[r2SCAN+D4] 1T-HfSe2 (P-3m1): volumetric mass density = 7.24 g/cm³, formation energy with respect to competing phases = -222 meV/atom; vs lab value: density 7.46 g/cm³
[PET-OMat-S (machine-learned potential)] NbVC2 (P-6m2): wavenumber of the lowest-lying optical phonon at the Brillouin zone centre (negative if imaginary) = 247.1 cm^-1
[HSE06] TaKSiS5 (P1): calculated bandgap = 1.9 eV
[PBEsol] Cs2HF (P4/mmm): polycrystalline transverse sound velocity = 1.490 km s⁻¹, Debye temperature from elastic constants = 162.8 K
[PBEsol] OsO2 (P42/mnm), +1% biaxial strain in the (001) plane: wavenumber of the lowest-lying optical phonon at the Brillouin zone centre (negative if imaginary) = 153.7 cm^-1, ρ_ph(300 K) in the ab plane = 38.55 μΩ cm, e-ph resistivity at 300 K (I ∥ c) = 42.78 μΩ cm, electron-phonon coupling constant λ = 1.011, electronic mean free path ℓ at 300 K = 5.529 nm; vs lab value: unstrained OsO2 (P42/mnm): resistivity 60 μΩ cm (300 K), resistivity 15 μΩ cm (295 K)
[r2SCAN] Ac2MgGeO6 (Fm-3m): ΔH_f = -3.1 eV/atom
[r2SCAN+rVV10] Hg2AgAsBr2 (I-42d): volumetric mass density = 6.91 g/cm³, formation energy with respect to competing phases = 46 meV/atom, cohesive energy = 2.08 eV/atom
[r2SCAN] TiTe (P4/nmm): ΔH_f = -0.8 eV/atom
[LDA] (100)-oriented PtIrSi2 surface (Pmn2_1), 7.1 Å film: D(E) averaged from about 0.4 eV below to about 0.4 eV above E_F = 0.439 states/eV per atom
[r2SCAN+U] SrLaFe2O6 (Cm): ΔH_f = -2.5 eV/atom
[r2SCAN] GaTb3O6 (Cmc2_1): volume = 13 A^3/atom; vs lab value: volume 13.64 Å³/atom (diffraction)
[r2SCAN] PtCeN (R-3m): ΔH_f = -1.0 eV/atom
[r2SCAN+U] Sc2Cr3O12 (R32): total magnetic moment per atom = 0.0 μB per atom
[Boltzmann equation in r2SCAN+rVV10, with Cd's mass set to 24.3] Tb2CdO2Cl4 (P-3m1), temperature: 300, mass of: Cd, mass: 24.3: directionally averaged κ_L at 300 K from the r2SCAN phonon BTE with one element's mass altered = 8.62 W m-1 K-1, maximum directional κ_L at 300 K from the r2SCAN phonon Boltzmann transport equation with one element's mass modified = 12.65 W m-1 K-1, κ_lat along the lowest-conductivity axis (T = 300 K, BTE, r²SCAN, mass of one atomic species changed) = 0.56 W m-1 K-1, ratio of maximum to minimum directional lattice thermal conductivity at 300 K from the Boltzmann transport equation with r2SCAN and an altered atomic mass for one element = 22.64, mean phonon thermal conductivity of the isotopically pure crystal at 300 K from the Boltzmann transport equation in r2SCAN, with the mass of one element altered = 8.70 W m-1 K-1, r²SCAN BTE mode-averaged phonon linewidth normalized by frequency at 300 K with mass substitution on one element = 1.7 %
[phonons alone in PBEsol, at 300 K] Sn3Ca (Pm-3m): electron MFP at 300 K = 12.8 nm
[r2SCAN+rVV10] LaNaOS (P4/nmm): minimum optical vibrational frequency = 64 cm^-1, highest Γ-point phonon frequency including LO–TO splitting = 535 cm^-1, total bandwidth of hyperbolic dispersion = 264 cm^-1
[r2SCAN+rVV10] CaZn2P2 (P-3m1) (remark: without LO-TO splitting): highest optical phonon frequency at Γ = 307 cm^-1
[r2SCAN+rVV10] Ga2Al2Te3Se (P3m1): total magnetic moment per atom = 0.0 μB per atom
[r2SCAN] ZnAuC3N3 (Ima2): ε_s = 3
[r2SCAN+rVV10] Tl2CuSbSe3 (P213): volume = 28 A^3/atom
[r2SCAN (Freysoldt)] fourfold vacancy beside Sr in HfO2 at Δμ(O) = −2 eV: adiabatic detrapping energy of the first captured electron = 1.55 eV, relaxation energy of the first added electron = 1.04 eV, U (correlation energy) = 0.669 eV
[r2SCAN+D3] BiSbTe3 (R3m): volumetric mass density = 6.99 g/cm³, formation energy with respect to competing phases = 0 meV/atom
[r2SCAN+rVV10] BeLiF3 (R-3): volumetric mass density = 1.70 g/cm³, formation energy with respect to competing phases = 62 meV/atom, cohesive energy = 4.98 eV/atom
[r2SCAN] Ti6H (P-31m): electrical resistivity at 300 K = 116 μΩ cm
[rev-vdW-DF2] InPbPSe (P3m1): volumetric mass density = 6.35 g/cm³
[r2SCAN] Cu2Pd3MoH (Pmm2): highest magnetic moment on any atom = 0.31 μB, magnetization = 0.00 T, absolute spin polarisation at the Fermi level = 0.0 %, ferromagnetic stabilization energy relative to the lowest competing magnetic order = -5.3 meV per magnetic atom
[r2SCAN] AlRe2Gd2 (Immm): total magnetic moment per atom = 2.8 μB per atom
[r2SCAN] Hf4In2N3 (R3m): volume = 15 A^3/atom
[LAK] VNbTaN3 (P3m1), neutral Nb-on-vanadium antisite, 24-atom cell: D(E) averaged from about 0.4 eV below to about 0.4 eV above E_F = 0.086 states/eV per atom
[PBEsol] rock-salt TaC (Fm-3m): unit-cell parameter a = 4.439 Å, volumetric mass density = 14.65 g/cm³, mean nearest-neighbour (NN) spacing = 2.220 Å, minimum first-shell coordination distance d_min of Ta = 2.220 Å, longest Ta bond length in the first coordination shell = 2.220 Å; vs lab value: a = 4.46 Å (fcc), density 14.65 g/cm³ (cubic, single crystal, 298 K)
[MACE-MPA-0+D3(BJ) (machine-learned potential)] BeCl2 (P-3m1), nanosheet, 3 layers: cleavage energy = 0.2 J/m^2
[PW91] Bi2O2Se (I4/mmm), +0.75% biaxial strain in the (001) plane: hole conductivity effective mass (directional harmonic mean) = 0.495 mₑ; vs lab value: unstrained Bi2O2Se (I4/mmm): hole mass 0.3 m_e (single crystal, transverse, ARPES)